The first ionization energy of tantalum (Ta) is 7.55 eV.

The first ionization energy of the tungsten (W) atom is 7.86 eV.

The first ionization energy of the rhenium (Re) atom is 7.83 eV.

Tables give the first ionization energy of osmium (Os) as 8.44 eV.